First-principles data

r²SCAN+rVV10 gives triclinic CuRe2O8·4H2O in P-1, No. 2 an electron mass (at 6° from b) of 30 m_e.

r²SCAN predicts that rhombohedral CaZrS3O12 in R3c, No. 161 has an elastic constant (C11) of 98.8 GPa, an elastic constant (C12) of 50.3 GPa, an elastic constant (C13) of 69.1 GPa, an elastic constant (C33) of 73.1 GPa, an elastic constant (C44) of 43.0 GPa and an elastic constant (C14) of -17.2 GPa.

r²SCAN with HSE06 band edges gives a B_Sn center in orthorhombic SnCaSr in Pnma, No. 62 a transition level above valence band (0/-1) of 0.45 eV and a transition level below conduction band (0/-1) of 0.23 eV.

HSE06 predicts that cubic double perovskite WMgSr2O6 (111) (terminated by a half-occupied layer of Mg, with SrO3 beneath, from the bulk band edges) has a surface ionization energy of 4.98 eV.

r²SCAN gives monoclinic BiAgCaS3 in P21/m, No. 11 a bulk modulus of 48 GPa.

r²SCAN+rVV10 gives CsNdMgTe3 in Cmcm an electron density of states mass of 0.78 m_e, an effective density of conduction states at 300 K of 1.7e+19 per cm³, a distance to the next conduction band of 0.18 eV, a hole mass of 0.60 m_e, a hole density of states mass of 1.0 m_e and an effective density of valence states at 300 K of 2.6e+19 per cm³.

r²SCAN predicts that rhombohedral Ni4MgSc3 in R-3m, No. 166 has a formation energy of -0.39 eV per atom.

r²SCAN gives orthorhombic Rh4ZrHf2Si4 in Immm, No. 71 an electrons per atom (filled shells, Hf 5d) of 3.0, a band centre from the Fermi level (filled shells, Hf 5d) of -3.03 eV, an electrons per atom (filled shells, Zr 4d) of 3.1, a band centre from the Fermi level (filled shells, Zr 4d) of -2.39 eV, an electrons per atom (filled shells, Rh 4d) of 8.3 and a band centre from the Fermi level (filled shells, Rh 4d) of -3.28 eV.

r²SCAN gives hexagonal Rh6HoGe4 in P-6m2, No. 187 a formation energy of -0.78 eV per atom.

G0W0 from PBE predicts that cubic CdEr2S4 in Fd-3m, No. 227 (on the r2SCAN structure) (remark: 4f levels left out) has a calculated least direct gap of 2.42 eV. In experiments on it, the band gap is 1.8 eV (spinel).

r²SCAN+U gives monoclinic FePO4F in C2/c, No. 15 a mean phonon frequency of 418 cm-1, a Debye temperature of the mean phonon frequency of 803 K, a widest phonon gap of 325 cm-1, a zero point energy of 77.8 meV/atom and an isochoric specific heat at 298 K of 0.735 J/(g K).

r²SCAN+D3(BJ)-ATM gives triclinic ordered LiTe0.25S0.75 in P1, No. 1 a mean electronic relative permittivity of 5.559 and a long-wavelength refractive index (mean over directions) of 2.358.

r²SCAN+rVV10 gives cubic CaO(100) covered by rhombohedral B(01-12) a work of separation of 1.83 J/m², a shortest distance across of 1.51 Å and an interface dipole of 3.51 eV.

PBEsol gives tetragonal AuNb in P4/nmm, No. 129 a formation energy of -0.14 eV per atom.

r²SCAN+U predicts that orthorhombic MnLiCs2O4 in Cmc21, No. 36 has a Neel temperature of 1.2 K, a mean field temperature of 1.8 K, a Curie Weiss temperature of -0.50 K, a magnon bandwidth of 0.63 meV, a fastest magnon speed of 0.31 km/s and a slowest magnon speed of 0.09 km/s.

HSE06 predicts that the (11-1) surface of Lu2O2(O2) in C2/m (ending in O over O and Lu, from the bulk band edges) has a surface electron affinity of 0.85 eV.

r²SCAN predicts that monoclinic CuNi3 (20-1) in C2/m, No. 12 (terminated by a half-occupied layer of Cu, with Ni beneath) has an outer atoms move out from slab middle (Cu) of -0.07 Å.

HSE06 gives VRh3 in Pm-3m (-1.5% uniaxial strain along [111]) a volume of 13.1 Å³ per atom. When unstrained VRh3 (Pm-3m) is measured, the volume is 13.55 Å³/atom (diffraction).

optB88-vdW predicts that TlHgGaF6 in P312 (remark: doubtful: it includes the strain energy of another functional's geometry) has a formation energy of -2.15 eV per atom.

r²SCAN+rVV10 with HSE06 band edges gives a N_S center in rhombohedral PrCsS2 in R-3m, No. 166 (in the growth that favours it most) (remark: further charges may be stable) a formation energy with Fermi level at valence band top (charge +2) of -0.02 eV, a formation energy with Fermi level at valence band top (charge +1) of 1.00 eV, a formation energy with Fermi level at valence band top (charge 0) of 2.11 eV and a formation energy with Fermi level at valence band top (charge -1) of 3.11 eV.

HSE06 gives tetragonal TiMgO3 in I4/mcm, No. 140 a calculated band gap of 3.75 eV. As measured, TiMgO3 (geikielite, R-3) has a band gap of 3.7 eV.

HSE06 predicts that rhombohedral ScKC2O6 in R-3, No. 148 (on the lattice of KTlC2O6) has an onset of strong absorption (10 per μm) of 6.581 eV, a reflectance at 589 nm of 5.437 %, a refractive index at 589 nm of 1.608, an extinction coefficient at 589 nm of 0.000, a refractive index at 193 nm of 2.006 and an extinction coefficient at 193 nm of 0.065.

PBEsol, with the gap widened to HSE06's predicts that 3C-AlN has an electronic permittivity with the gap widened to HSE06's of 4.1 and a static permittivity with the gap widened to HSE06's of 7.6.

r²SCAN predicts that tetragonal MgSc2GeC in P4/mmm, No. 123 has a permittivity at 633 nm (ε1) of 13 and a permittivity at 633 nm (ε2) of 17.

SevenNet-l3i5 (machine-learned potential) predicts that monoclinic CdLi2SiSe3Te in Cm, No. 8 has a shear modulus (Hill average) of 11.90 GPa, a Young's modulus (Hill average) of 31.58 GPa, a highest zone-centre vibration of the computed cell of 411.4 cm⁻¹, a Poisson's ratio (Hill average) of 0.327, a longitudinal speed of sound in a polycrystal of 3.357 km/s and a transverse speed of sound in a polycrystal of 1.701 km/s.

r²SCAN gives cubic RuTeSe in P213, No. 198 a mean phonon frequency (Ru) of 196 cm-1, a mean phonon frequency (Te) of 162 cm-1 and a mean phonon frequency (Se) of 190 cm-1.

rVV10 predicts that triclinic CF5NS2 in P-1, No. 2 (at 2 GPa) has a lowest optical phonon at the zone centre (negative if imaginary) of 51.45 cm⁻¹.

r²SCAN+rVV10 gives rhombohedral In2ScTlBr6 in R-3, No. 148 an electron density of states mass of 1.1 m_e, an effective density of conduction states at 300 K of 3e+19 per cm³, a distance to the next conduction band of 0.18 eV, a hole mass of 3.9 m_e, a hole density of states mass of 7.1 m_e and an effective density of valence states at 300 K of 4.7e+20 per cm³.

r²SCAN+U gives monoclinic TiLiCs2F6 in C2/m, No. 12 an electron density of states mass of 23 m_e, an effective density of conduction states at 300 K of 2.7e+21 per cm³, a distance to the next conduction band of its spin of 0.02 eV, a distance to the conduction bottom of the other spin of 0.64 eV, a hole density of states mass of 17 m_e and an effective density of valence states at 300 K of 1.8e+21 per cm³.

r²SCAN predicts that orthorhombic Al10Ru2La in Cmcm, No. 63 has a density of 4.72 g/cm³, an energy above competing phases of -36 meV/atom, a cohesive energy of 4.59 eV/atom and a states at Fermi level of 0.23 per eV per atom.

r²SCAN + spin-orbit coupling predicts that holes in Ba2HoTaO6 in I4/m has a Seebeck coefficient at 600 K (doping 1e+18 per cm³) of 841 μV/K, a Seebeck coefficient at 600 K (doping 1e+19 per cm³) of 643 μV/K, a Seebeck coefficient at 600 K (doping 1e+20 per cm³) of 444 μV/K and a Seebeck coefficient at 600 K (doping 1e+21 per cm³) of 247 μV/K.

r²SCAN predicts that MgZnO2 in Cm (+1.6% biaxial strain in the (001) plane) has a longest distance from Zn to its first shell of neighbours of 2.006 Å and a strain normal to the (001) plane of -1.770 %.